Computed values

With HSE06, we obtain for IrLaSi [P213] (at a pressure of 2 GPa) a calculated energy gap of 0.0 eV. As measured, IrLaSi (IrLaSi (ZrOS) type, P213) at ambient pressure has a band gap of 0 eV (a metal, no gap).
Calculations on weissbergite (TlSbS2) [P-1] with r²SCAN+D3 yield a calculated energy gap of 1.6 eV. In the lab, TlSbS2 (P-1) shows a band gap of 1.67 eV (direct).
With r2SCAN, we obtain for Na2NpHfS4 [P2/m] a calculated energy gap of 0.0 eV.
Calculations on the (001) surface of CoCu8 [I4/mmm] (3.6 Å film) with HSE12s yield a calculated energy gap of 0.0 eV.
With HSE06, we obtain for In2Ir [C2/m] (under biaxial strain of +1.5% in the (001) plane) a calculated energy gap of 0.0 eV.
With r2SCAN, we obtain for Ni3Li2O5 [R-3m] a calculated energy gap of 0.0 eV.
With r2SCAN, we obtain for NpPa2CdO8 [I-4m2] a calculated energy gap of 1.3 eV.
With HSE06, we obtain for LaY3V4O16 [C222] a calculated energy gap of 4.5 eV.
With r2SCAN, we obtain for Zn3SiAl [P63mc] (with the lattice vectors of Zn3GaAl) a calculated energy gap of 0.0 eV.
With HSE06, we obtain for a random alloy of Zn0.75Mg0.25TiO3 [R-3] a calculated energy gap of 4.8 eV.
Calculations on IrYPO [P4/nmm] with HSE06 yield a calculated energy gap of 0.0 eV.
With PBEsol, we obtain for NiRu2Hf3 [I4/mmm] (I4/mmm ordering, 67% unlike pairs) a calculated energy gap of 0.0 eV.
Calculations on CaSeO4 [Pbcn] with HSE06 yield a calculated energy gap of 4.2 eV.
With MS0, we obtain for a (11-20)-oriented HfBe2 surface [P6/mmm] (7.5 Å slab) a calculated energy gap of 0.0 eV.
Calculations on BiCoS [P213] with HSE06 yield a calculated energy gap of 0.9 eV.
Calculations on CrCuGeS4 [Imma] with r2SCAN yield a calculated energy gap of 0.3 eV.
Calculations on Sr4S3 [R-3m] with HSE06 yield a calculated energy gap of 0.0 eV.
With HSE06, we obtain for ScLiNaCl5 [C2/c] a calculated energy gap of 5.3 eV.
Calculations on V2MoTe6 [P-6m2] with PBEsol+DMFT yield a calculated energy gap of 0.0 eV.
With r²SCAN+rVV10, we obtain for AlBiS3 [Ama2] a calculated energy gap of 2.3 eV.
Calculations on a random alloy of AgGa(Te1−xSx)2 (x = 0.625) [I-42d] with HSE06 yield a calculated energy gap of 1.4 eV.
Calculations on Rb2PtTe2 [Immm] with HSE06 yield a calculated energy gap of 1.7 eV.
With HSE06, we obtain for monoclinic Cu2SiS3 a calculated energy gap of 2.5 eV. In the lab, it shows a band gap of 2.56 eV (powder).
Calculations on ordered TiPdGe0.5Si0.5 [R3m] (under biaxial strain of +1.2% in the (0001) plane) with HSEsol yield a calculated energy gap of 0.9 eV.